Simulation summary

Crystal & Space group & System & Method & Bulk modulus B_0 [GPa] & observed \\
\hline
CsRb3I4 & Pm-3m & - & DFT-LDA & 15 & - \\
FeV2O4 & #70 & - & r2SCAN+U & 178 & - \\
AlBNP & #187 & - & PBE+D3(BJ) & 87 & - \\
CoAuAl2 & #225 & - & DFT (PBEsol) & 165 & - \\
ordered Sc0.5Al0.5N & #166 & -0.8% (0001) biaxial strain & DFT (PBEsol) & 246 & - \\
ordered Zn0.75Cd0.25O & #221 & - & DFT (PBEsol) & 173 & - \\
In2PN & R3m & - & DFT (PBEsol) & 86 & - \\
Ca3UN4 & I4/mmm & - & r2SCAN meta-GGA & 125 & - \\
BiTa7O19 & #188 & - & r2SCAN+rVV10 & 202 & - \\
Ag3Rh & #221 & - & DFT (PBEsol) & 149 & - \\
B1 CaS & - & at p = 1 GPa & DFT (PBEsol) & 66 & CaS (Fm-3m): bulk modulus 64 GPa (high-pressure equation of state) \\
rock-salt RbH & #225 & - & PET-OMAD-S (machine-learned potential) & 15 & bulk modulus 10 GPa (powder, high-pressure X-ray diffraction) \\